At the HSEsol level, NbGa in Cmcm, orthorhombic (-1.5% biaxial strain in the (010) plane, other dimensions held) (remark: doubtful: the average over energy may be far from the value at the Fermi level itself, and can even change the other way) shows a DOS near E_F (about ±0.2 eV) of 0.185 states/eV per atom.

In experiments on NaGe3P3 (Pmc21), the volume is 22.51 Å³/atom (93 K, diffraction). According to BEEF-vdW, NaGe3P3 in Pmc21 has an average volume per atom of 23.5 Å^3/atom.

At the HSE06 hybrid DFT level, ZnGa2Cl6 in C2/c, monoclinic shows a calculated band gap of 4.63 eV.

According to DD-RSH-CAM, an O monovacancy (V_O) in ScIn(BO3)2 in R-3, rhombohedral (remark: further charges may be stable) has a (2+/0) transition level above the valence band of 4.29 eV, a (2+/0) transition level below the conduction band of 3.36 eV, a (0/2-) transition level above the valence band of 6.77 eV and a (0/2-) transition level below the conduction band of 0.87 eV.

At the DFT (PBEsol) level, SnTe2 (tin ditelluride) in I4/mcm, tetragonal shows a B_0 of 45 GPa.

At the r2SCAN+rVV10 level, Tl4Dy3ScS8 in R-3m shows an effective mass of holes in the a–b plane of 0.63 m0 and a c-axis hole effective mass of 0.19 m0.

According to r2SCAN+U shifted to the HSE06 gap, K3Ca2MoO6 in C2/m, monoclinic has a calculated absorption onset energy minus bandgap of 0.01 eV, a photon energy at which the direct absorption coefficient reaches 10 μm⁻¹ of 4.03 eV, a direct-transition absorption coefficient α(589 nm) of 3.6 per μm and an ideal PCE at 0.5 μm absorber thickness (direct transitions only) of 7.7 %.

At the r2SCAN meta-GGA level, Mg3Pt12Ga in P4/mmm, tetragonal shows a σ_abs/V for a small spherical nanoparticle in water at λ = 400–700 nm of 12 μm²/μm³ and a σ_abs/V for a small spherical nanoparticle in water at λ = 700–1350 nm of 4.3 μm²/μm³.

At the r2SCAN meta-GGA level, the (100) surface of DyMg in Pm-3m (ending in Mg over Dy and, on the other side, ending in Dy over Mg) shows a mean surface energy γ of 1.03 J/m^2 and a mean direction-averaged surface stress (tensile positive) of 1.4 N/m.

According to DFT-LDA, the TmNi2RuBe2(041) surface in Cmmm, orthorhombic (no spin) has a vacuum work function of 4.43 eV.

At the r2SCAN shifted to the HSE06 gap level, KBe2F5 in C2 shows a long-wavelength limit of the optical refractive index n_∞ of 1.34, an optical dielectric constant of 1.80, a RI at 589 nm of 1.35, a long-wavelength birefringence of 0.002, a birefringence (λ = 589 nm) of 0.002 and an Abbe number V_d of 140.

At the r2SCAN meta-GGA level, SrMgAu2Ge in Imm2, orthorhombic shows an ω_p of 5.08 eV, a √⟨v_F²⟩ of 6.94 ×10⁵ m/s, a ρ_0 × λ of 14.2 ×10⁻¹⁶ Ω m², a lowest free-carrier plasma energy of 3.60 eV, a max. plasma freq. of 5.75 eV and a figure of merit ρλ along the optimal transport axis of 10.6 ×10⁻¹⁶ Ω m².

At the r2SCAN+rVV10 level, C4H2N3S2 in P-1 shows a S 3p orbital occupancy per atom of 3.3 and an occupied S 3p band center relative to the valence band maximum of -5.21 eV.

At the r2SCAN meta-GGA level, LaAuGe in P63/mmc, hexagonal shows a DOS near E_F (about ±0.2 eV) of 0.412 states/eV per atom.

At the r2SCAN meta-GGA level, La2Ni3InGe4 in P-4m2, tetragonal shows a La 5d contribution to N(E_F) in states per eV per La atom of 0.40, a La 4f contribution to N(E_F) in states per eV per La atom of 0.092, a Ni 3d contribution to N(E_F) in states per eV per Ni atom of 0.53, an In 5s contribution to N(E_F) in states per eV per In atom of 0.021, an In 5p contribution to N(E_F) in states per eV per In atom of 0.12 and a Ge 4s contribution to N(E_F) in states per eV per Ge atom of 0.050.

According to r2SCAN+rVV10 with HSE06 band edges, orthorhombic Ag3Sn(001) on a tetragonal NiF2(100) substrate (remark: this method failed a lab check: a barrier's change between two metals on one substrate) has an electron injection barrier of 1.76 eV and a hole injection barrier of 4.23 eV.

According to r2SCAN meta-GGA, Ta3Co3N in Fd-3m, cubic has a ΔH_f of -0.49 eV per atom.

According to r2SCAN shifted to the HSE06 gap, Sr9H14O2 in P-3 has a long-wavelength limit of the optical refractive index n_∞ of 1.75, an optical dielectric constant of 3.07, a RI at 589 nm of 1.81, a long-wavelength birefringence of 0.006, a birefringence (λ = 589 nm) of 0.005 and an Abbe number V_d of 19.

At the r2SCAN meta-GGA level, TiPd4Au in Cmme, orthorhombic shows an optical reflectivity R at 450 nm of 64 %, an optical reflectivity R at 550 nm of 67 %, an optical reflectivity R at 633 nm of 62 % and an optical reflectivity R at 650 nm of 62 %.

According to r2SCAN meta-GGA, Hf3Ir2Si3 in Cmcm, orthorhombic has a σ_abs/V for a small spherical nanoparticle in water at λ = 400–700 nm of 11 μm²/μm³ and a σ_abs/V for a small spherical nanoparticle in water at λ = 700–1350 nm of 5.8 μm²/μm³.

According to r2SCAN meta-GGA, SrLaGa3O7 in Cmm2, orthorhombic (at 300 K) has a heat-carrier mean free path (median) of 5.6 nm, a median phonon group velocity (heat-carrying modes) of 2.6 km s⁻¹ and a median relaxation time τ of the heat carriers of 2.1 ps.

At the r2SCAN meta-GGA level, EuGe2-type calcium disilicide in P-3m1, trigonal shows a modulus of rigidity of 39 GPa and an E of 98 GPa.

According to r2SCAN meta-GGA, SrAlO(BO3) in Pccn, orthorhombic (at 600 K) has a κ_ph ∥ a of 1.2 W/m·K, a κ_L,b of 0.90 W/m·K and a lattice part of the thermal conductivity along c of 1.8 W/m·K.

According to r2SCAN meta-GGA, the (001) surface of monoclinic NaSbS2 in C2/c (ending in NaSbS2 over NaSbS2, from the bulk band edges) has a surface electron affinity of 3.57 eV.

According to strained cells' stresses (r2SCAN), IrGaSi in Aea2, orthorhombic (temperature: 900, bands: hse06, carriers: electrons, doping: 19) has an AMSET input longitudinal modulus of 311 GPa.

At the HSE06 hybrid DFT level, Ba2AsCl in R-3m, rhombohedral shows a calculated band gap of 1.73 eV.

At the r2SCAN+rVV10 level, BaDyAgTe3 in Cmcm, orthorhombic shows a modulus of rigidity of 21 GPa and an E of 54 GPa.

At the r2SCAN meta-GGA level, YScPdZn in P4mm, tetragonal shows an absorptive part of the interband relative permittivity at 0.5 eV of 61, an absorptive part of the interband relative permittivity at 0.75 eV of 38, an absorptive part of the interband relative permittivity at 1 eV of 33, an absorptive part of the interband relative permittivity at 1.25 eV of 22, an absorptive part of the interband relative permittivity at 1.5 eV of 16 and an absorptive part of the interband relative permittivity at 2 eV of 9.4.

According to DFT (PBEsol), BaSrIn2N2 in Imma, orthorhombic has a min. optical phonon freq. at Γ (imag. as negative) of 53.38 cm-1.

According to r2SCAN + SOC, hole transport in AuGe2S2 in C2/m, monoclinic (remark: The undoped crystal's own electrons and holes change the coefficient by 10 μV/K or more up to 10²¹ per cm³ at 300 K, up to 10²¹ at 600 K and up to 10²¹ at 900 K, and the second set's often at heavier doping and lower temperature too. Those values hang on the overlap, and on giving electrons and holes the same relaxation time. r2SCAN can close a real gap. HSE06 gives these bands no gap) has a Seebeck coefficient (1e+18 cm⁻³ doping, 900 K) of 26 μV/K, a Seebeck coefficient (1e+19 cm⁻³ doping, 900 K) of 26 μV/K, a Seebeck coefficient (1e+20 cm⁻³ doping, 900 K) of 26 μV/K and a Seebeck coefficient (1e+21 cm⁻³ doping, 900 K) of 22 μV/K.

According to r2SCAN + SOC, negative charge carriers (e⁻) in La2SiO4Se in Pbcm, orthorhombic (remark: The electrons are so heavy that they may hop rather than move in bands, which the calculation assumes) has a Seebeck coefficient (1e+18 cm⁻³ doping, 900 K) of -851 μV/K, a Seebeck coefficient (1e+19 cm⁻³ doping, 900 K) of -653 μV/K, a Seebeck coefficient (1e+20 cm⁻³ doping, 900 K) of -455 μV/K and a Seebeck coefficient (1e+21 cm⁻³ doping, 900 K) of -258 μV/K.

In experiments on unstrained SiO2 (P42/mnm), the optical gap is 8.75 eV (single crystal, 290 K, optical absorption threshold). According to r2SCAN0, SiO2 (silica) in Cc, monoclinic (+1.5% biaxial strain in the (001) plane, other dimensions held) has a calculated smallest direct gap of 8.403 eV.